Q: What does r2SCAN+D4 give for dimorphite (As4S3) (Pnma, orthorhombic)?
A: The theoretical density is 3.55 g/cm³ and the decomposition energy (negative if stable) is 12 meV/atom.
In experiments on it, the density is 3.6 g/cm³ (dimorphite, calculated from X-ray cell).

Q: What does r2SCAN meta-GGA give for La9In2Ga (P4/mmm)?
A: The theoretical density is 6.73 g/cm³.

Q: What does r2SCAN+U give for NiSc2IrO6 (P2_1/c, monoclinic)?
A: The theoretical density is 6.98 g/cm³, the decomposition energy (negative if stable) is 102 meV/atom and the electronic DOS g(EF) is 0.07 per eV per atom.

Q: What does r2SCAN+rVV10 give for ReIr2 (P6_3/mmc, hexagonal)?
A: The theoretical density is 22.15 g/cm³, the decomposition energy (negative if stable) is 86 meV/atom, the cohesive energy of the solid is 7.90 eV/atom and the electronic DOS g(EF) is 0.78 per eV per atom.

Task: estimate the GGA-PBEsol result for Sr2CuZnN (P4/mmm, tetragonal).
Answer: theoretical density 5.021 g/cm³, average nearest-neighbour interatomic distance 2.456 Å, lattice constant a 5.323 Å, c 3.713 Å and mean Cu-site bond distance (CN = 2) 1.857 Å

Q: What does optB86b-vdW give for Pt3Zn2Ga (Pmmm)?
A: The theoretical density is 15.03 g/cm³, the decomposition energy (negative if stable) is 30 meV/atom and the electronic DOS g(EF) is 0.21 per eV per atom.

Q: What does r2SCAN+rVV10 give for Y2Zn2TaN5 (C2, monoclinic)?
A: The theoretical density is 7.84 g/cm³, the decomposition energy (negative if stable) is -7 meV/atom and the cohesive energy of the solid is 5.69 eV/atom.

Task: estimate the r2SCAN meta-GGA result for BiZn2O2(PO4) (Pnma, orthorhombic).
Answer: theoretical density 6.32 g/cm³, decomposition energy (negative if stable) 11 meV/atom and cohesive energy of the solid 4.46 eV/atom

Q: What does r2SCAN+rVV10 give for Ni3IrGe4 (Pm, monoclinic)?
A: The theoretical density is 9.92 g/cm³, the decomposition energy (negative if stable) is 7 meV/atom, the cohesive energy of the solid is 5.13 eV/atom and the electronic DOS g(EF) is 0.27 per eV per atom.

Q: What does r2SCAN meta-GGA give for RuCu5 (R32, rhombohedral)?
A: The theoretical density is 9.693 g/cm³, the average nearest-neighbour interatomic distance is 2.548 Å, the lattice constant a is 4.429 Å, the c is 12.67 Å and the mean Ru-site bond distance (CN = 12) is 2.568 Å.

Q: What does r2SCAN meta-GGA give for B26Co64Si10 glass (remark: a learned potential made the glass)?
A: The mass per unit volume is 7.66 g/cm³.

Task: estimate the r2SCAN meta-GGA result for La4Ag2O (I4/mmm, tetragonal).
Answer: theoretical density 6.78 g/cm³, decomposition energy (negative if stable) 49 meV/atom, cohesive energy of the solid 4.45 eV/atom and electronic DOS g(EF) 0.81 per eV per atom

Q: What does vdW-DF-cx give for ThTeSe2 (P21/m)?
A: The theoretical density is 7.20 g/cm³ and the decomposition energy (negative if stable) is 76 meV/atom.

Q: What does r2SCAN meta-GGA give for Li2BaFeAlAs3 (Pmmn, orthorhombic)?
A: The theoretical density is 4.64 g/cm³, the decomposition energy (negative if stable) is 8 meV/atom, the cohesive energy of the solid is 3.60 eV/atom and the electronic DOS g(EF) is 0.01 per eV per atom.

Task: estimate the r2SCAN meta-GGA result for Sc2Pd2Au (P4/mbm) (remark: elastically unstable).
Answer: theoretical density 9.15 g/cm³

Q: What does r2SCAN+rVV10 give for amorphous Hf0.77Ba0.23O1.77 (remark: a learned potential made the glass)?
A: The density (d) is 8.170 g/cm³, the tensile modulus is 97.355 GPa, the average cation coordination is 6.427, the mean bond length ⟨d⟩ is 2.284 Å and the formation energy per atom is -3.653 eV/atom.

Task: estimate the r2SCAN meta-GGA result for HgTeO3 (P-1, triclinic).
Answer: theoretical density 7.86 g/cm³, decomposition energy (negative if stable) 12 meV/atom and cohesive energy of the solid 3.08 eV/atom
When HgTeO3 (phase not stated) is measured, the density is 7.66 g/cm³.

Task: estimate the r2SCAN+D3(BJ) result for WSeTe (P-3m1, trigonal) (C2/m order with 10% unlike pairs).
Answer: theoretical density 9.428 g/cm³ and average nearest-neighbour interatomic distance 2.601 Å

Task: estimate the r2SCAN meta-GGA result for Mg5S3Te2 (I-4m2, tetragonal).
Answer: theoretical density 2.950 g/cm³, average nearest-neighbour interatomic distance 2.566 Å, lattice constant a 4.278 Å, c 29.09 Å and mean Mg-site bond distance (CN = 4) 2.593 Å

Task: estimate the r2SCAN+rVV10 result for AgGaSnS4 (I-4, tetragonal).
Answer: theoretical density 4.26 g/cm³, decomposition energy (negative if stable) 37 meV/atom and cohesive energy of the solid 3.68 eV/atom

Q: What does r2SCAN+rVV10 give for Ca2BiCrO6 (P2_1/c, monoclinic)?
A: The theoretical density is 6.03 g/cm³, the decomposition energy (negative if stable) is 104 meV/atom and the cohesive energy of the solid is 5.16 eV/atom.

Task: estimate the r2SCAN meta-GGA result for Yb4Ge3O9F6 (Cmcm).
Answer: theoretical density 7.03 g/cm³

Q: What does r2SCAN meta-GGA give for Dy4Cu3Ga (R-3m)?
A: The theoretical density is 9.04 g/cm³, the decomposition energy (negative if stable) is 31 meV/atom and the electronic DOS g(EF) is 0.55 per eV per atom.

Q: What does r2SCAN meta-GGA give for BaB3C2N (Pmma, orthorhombic)?
A: The theoretical density is 3.75 g/cm³, the decomposition energy (negative if stable) is 183 meV/atom, the cohesive energy of the solid is 6.27 eV/atom and the electronic DOS g(EF) is 0.06 per eV per atom.

Q: What does r2SCAN meta-GGA give for TaNi2 (I4/mmm, tetragonal)?
A: The theoretical density is 12.80 g/cm³, the average nearest-neighbour interatomic distance is 2.577 Å, the lattice constant a is 3.145 Å, the c is 7.825 Å and the mean Ta-site bond distance (CN = 10) is 2.584 Å.
As measured, it has a = 3.16, c = 7.95 Å (diffraction).

Task: estimate the r2SCAN meta-GGA result for MgPtPdSn (Pmmm, orthorhombic).
Answer: theoretical density 10.97 g/cm³, average nearest-neighbour interatomic distance 2.800 Å, lattice constant a 3.487 Å, length of lattice vector b 4.383 Å, c 4.403 Å and mean Sn-site bond distance (CN = 12) 2.905 Å

Task: estimate the r2SCAN meta-GGA result for Nb2PdAl (P4/mmm) (remark: elastically unstable).
Answer: theoretical density 8.13 g/cm³

Q: What does r2SCAN+rVV10 give for amorphous Al80Y20 oxide (remark: a learned potential made the glass)?
A: The density (d) is 3.600 g/cm³, the tensile modulus is 127.582 GPa, the average cation coordination is 4.846, the mean bond length ⟨d⟩ is 1.942 Å and the formation energy per atom is -3.350 eV/atom.

Q: What does r2SCAN meta-GGA give for ReFe3Si4 (Im-3m, cubic)?
A: The theoretical density is 8.75 g/cm³, the decomposition energy (negative if stable) is 161 meV/atom, the cohesive energy of the solid is 5.18 eV/atom and the electronic DOS g(EF) is 0.39 per eV per atom.

Task: estimate the r2SCAN+rVV10 result for amorphous Ti92Hf8 oxide (remark: a learned potential made the glass).
Answer: density (d) 4.391 g/cm³, tensile modulus 118.553 GPa, average cation coordination 5.760, mean bond length ⟨d⟩ 1.958 Å and formation energy per atom -3.317 eV/atom

Q: What does r2SCAN meta-GGA give for Hf3Zr3Mo4N6S8Br6 (P3, trigonal)?
A: The theoretical density is 5.62 g/cm³ and the cohesive energy of the solid is 5.50 eV/atom.

Q: What does r2SCAN meta-GGA give for YAu2Al (Fm-3m, cubic)?
A: The theoretical density is 10.83 g/cm³, the decomposition energy (negative if stable) is 97 meV/atom, the cohesive energy of the solid is 4.37 eV/atom and the electronic DOS g(EF) is 0.40 per eV per atom.